DFT results

| compound | space group | system | method | remark | volume [Å³ per atom] | experiment |
|---|---|---|---|---|---|---|
| Nb3Ru intermetallic | Pm-3n, No. 223 | - | PET-OMAD-S (machine-learned potential) | - | 17 | - |
| LaZn2Al2 intermetallic | I4/mmm, No. 139 | - | r²SCAN | - | 20 | volume 20.29 Å³/atom (diffraction) |
| Ca2Cu2AsSb | P-6m2 | - | MS-PBEl | - | 22 | - |
| Cs2SrCdCl6 | Fm-3m | - | PBEsol+D3 | - | 31 | - |
| ScZr5ZnSb (scandium zirconium zinc antimonide) | Immm, No. 71 | - | r2SCAN+rVV10 | - | 21 | - |
| Zr3C (zirconium carbide) | C2/m, No. 12 | - | GGA-PBEsol | - | 19 | - |
| Cs2KCo(CN)6 | P2_1/c, No. 14 | - | r²SCAN | - | 21 | - |
| Fe10MnCo intermetallic | P-1, No. 2 | - | r²SCAN | doubtful: the run may have ended in a false, metastable or unconverged electronic or spin state | 12 | - |
| HfFeNiSi2 (hafnium iron nickel silicide) | I-4m2, No. 119 | uniaxial strain ε = -2.4% along [001] | AM05 | - | 13 | - |
| Cs2TiTa6O18 (cesium titanium tantalum oxide) | P-3m1, No. 164 | - | r²SCAN | - | 15 | - |
| V(NH3)3F3 | P2_1/c, No. 14 | - | r2SCAN+U+rVV10 | - | 8 | - |
| La (lanthanum) | P4/mmm, No. 123 | - | r2SCAN+rVV10 | - | 37 | La (Fm-3m): volume 37.03 Å³/atom (diffraction) |
| LiWCl6 (lithium tungsten chloride) | P1, No. 1 | - | r2SCAN+U+rVV10 | - | 23 | LiWCl6 (R3): volume 24.23 Å³/atom (293 K, diffraction) |
| CaMnAs2 | I4/mmm | at 1.5 GPa | SevenNet-0 (machine-learned potential) | - | 19 | - |
| Be2Zn3Se3Te2 | R3m, No. 160 | - | GGA-PBEsol | - | 22 | - |
| A15 Nb3Ga | Pm-3n, No. 223 | - | r²SCAN | - | 17 | volume 17.21 Å³/atom (diffraction) |
| RbAlSe2 (rubidium aluminum selenide) | I4/mcm, No. 140 | - | r²SCAN | - | 28 | - |
| Ba2CuIrGe6 (barium copper iridium germanide) | Amm2, No. 38 | - | GGA-PBEsol | - | 21 | - |
| Ti2VMoS8 (titanium vanadium molybdenum sulfide) | Pmm2, No. 25 | - | rev-vdW-DF2 | - | 18 | - |
| Ba2Y2Sn2O | I4/mmm | - | LDA | - | 28 | - |
| Hf2TiO5 | Pbca | - | r2SCAN+U | - | 12 | - |
| LuZnGa2 intermetallic | P4/mmm, No. 123 | - | r²SCAN | - | 18 | - |
| C6H11N2O4P | C222_1, No. 20 | - | r2SCAN+rVV10 | - | 9 | volume 9.71 Å³/atom (293 K, diffraction) |
| Sc3TaFe8 intermetallic | R3m, No. 160 | - | r²SCAN | - | 14 | - |